## C13H6CrO5 [P-1]
HSE results
computed minimum direct band gap: 2.01 eV
computed band-gap energy (incl. SOC): 1.97 eV

## Li2HfCl6 [P-31c]
HSE results
computed minimum direct band gap: 5.58 eV
computed band-gap energy (incl. SOC): 5.37 eV
computed direct gap Eg,dir with spin-orbit coupling included: 5.51 eV

## NaLi2AcAs2 [P-3m1]
HSE results
computed minimum direct band gap: 1.75 eV
computed band-gap energy (incl. SOC): 1.21 eV
computed direct gap Eg,dir with spin-orbit coupling included: 1.64 eV

## scheelite LuPO4
HSE results
computed minimum direct band gap: 7.91 eV
computed band-gap energy (incl. SOC): 7.84 eV
measured: LuPO4 (I41/amd): optical gap 8.6 eV (host exciton creation energy)

## MgAu2F12 [C2/c]
HSE results
computed minimum direct band gap: 4.11 eV
computed band-gap energy (incl. SOC): 4.12 eV
computed direct gap Eg,dir with spin-orbit coupling included: 4.12 eV

## La3C2I3 [C222_1]
r²SCAN+rVV10 results
computed minimum direct band gap: 0.07 eV
computed band-gap energy (incl. SOC): 0.07 eV

## Pb3(AsO4)Br3 [R3m]
HSE results
computed minimum direct band gap: 4.65 eV
computed band-gap energy (incl. SOC): 3.82 eV
computed direct gap Eg,dir with spin-orbit coupling included: 3.87 eV

## AgAlCr4Se8 [F-43m]
HSE results
computed minimum direct band gap: 1.41 eV

## BaTiOF4 [Pbcm]
HSE results
computed minimum direct band gap: 5.19 eV
computed band-gap energy (incl. SOC): 5.19 eV

## BaGaAlS4 [P4/nbm]
HSE results
computed minimum direct band gap: 4.18 eV
computed band-gap energy (incl. SOC): 3.77 eV

## SnP2O7 [P-1]
r²SCAN results
computed minimum direct band gap: 5.21 eV
computed band-gap energy (incl. SOC): 5.08 eV

## Li2NpPuS4 [P2/m]
HSE results
computed minimum direct band gap: 1.17 eV

## Na2AgUSe4 [P2/m]
HSE results
computed minimum direct band gap: 0.49 eV

## Hg2Cd2ZnSe5 [I-4m2]
HSE results
computed minimum direct band gap: 0.78 eV
computed band-gap energy (incl. SOC): 0.66 eV
computed direct gap Eg,dir with spin-orbit coupling included: 0.66 eV

## Tl2SrNpS4 [P2/m]
HSE results
computed minimum direct band gap: 1.93 eV

## K4PbO4 [P-1]
HSE results
computed minimum direct band gap: 3.23 eV
computed band-gap energy (incl. SOC): 3.24 eV
computed direct gap Eg,dir with spin-orbit coupling included: 3.24 eV

## CuZnF4 [Cmmm]
HSE results
computed minimum direct band gap: 3.98 eV

## Sr5Ga6O14 [P2_1/c]
HSE results
computed minimum direct band gap: 4.76 eV

## Na3PaPu2Te6 [C2/m]
HSE results
computed minimum direct band gap: 0.41 eV

## AgMnBrCl6 [C2]
HSE results
computed minimum direct band gap: 1.17 eV

## Li2LaNpO2Te2 [P4mm]
HSE results
computed minimum direct band gap: 2.43 eV

## BiAlSe3 [Ama2]
HSE results
computed minimum direct band gap: 2.48 eV
computed band-gap energy (incl. SOC): 1.58 eV
computed direct gap Eg,dir with spin-orbit coupling included: 1.85 eV

## α-CsHF2 [I4/mcm]
HSE results
computed minimum direct band gap: 8.62 eV
computed band-gap energy (incl. SOC): 8.59 eV

## AgCl2 [C2/m]
HSE results
computed minimum direct band gap: 1.48 eV

## Ba2La3Cr3Ti2O15 [Cmmm]
HSE results
computed minimum direct band gap: 2.90 eV

## Ba3CaF8 [I4/mmm]
HSE results
computed minimum direct band gap: 8.73 eV
computed band-gap energy (incl. SOC): 8.50 eV

## SnF2 [Pbcn]
HSE results
computed minimum direct band gap: 4.01 eV

## Ba3Sc2O5F2 [I4/mmm]
HSE results
computed minimum direct band gap: 5.71 eV
computed band-gap energy (incl. SOC): 5.47 eV

## rock-salt CaS [Fm-3m]
RPBE results
computed minimum direct band gap: 3.35 eV
measured: smallest direct gap 5.34 eV (NaCl structure, 2 K, at X)

## Li2SO4 [P2_1/c]
HSE results
computed minimum direct band gap: 7.90 eV

## KCa2AtO6 [R3]
HSE results
computed minimum direct band gap: 3.03 eV
computed band-gap energy (incl. SOC): 2.95 eV
computed direct gap Eg,dir with spin-orbit coupling included: 3.08 eV

## Rb2Co2PtS4 [Fmmm]
HSE results
computed minimum direct band gap: 2.17 eV
computed band-gap energy (incl. SOC): 2.08 eV